Values from experiment

Task: give the experimental result for H4C2O (P21/c, Z = 4, 100 K, diffraction).
Answer: unit cell volume 251.8 Å³

Q: What unit cell volume has been measured for Si (4H, P63/mmc, 8 atoms per cell, single crystal, X-ray diffraction)?
A: 160.8 Å³.